Computed values

DFT (r2SCAN) run on Zr₂Co (space group Cmcm) finished: hull distance = 66 meV atom⁻¹, E_coh = 5.51 eV/atom, N(E_F) = 0.83 per eV per atom, bare Sommerfeld coefficient = 5.88 mJ/(mol K²), calculated density = 7.08 g/cm3 [experiment: Zr2Co (I4/mcm): Sommerfeld coefficient 27.99 mJ/(mol K²) (at a low temperature, by calorimetry)]
PET-OMAD-S (machine-learned potential) run on NbPt (space group Pmma) finished: lowest ω_opt(Γ) (< 0 if imaginary) = 92.51 cm^-1, orientation-averaged linear thermal expansion coefficient α_L(300 K) = 8.274 ppm/°C, overall Grueneisen parameter (T = 300 K) = 2.244, isobaric heat capacity at room temperature = 48.54 J/(mol K), entropy (298.15 K) = 71.42 J/(mol K)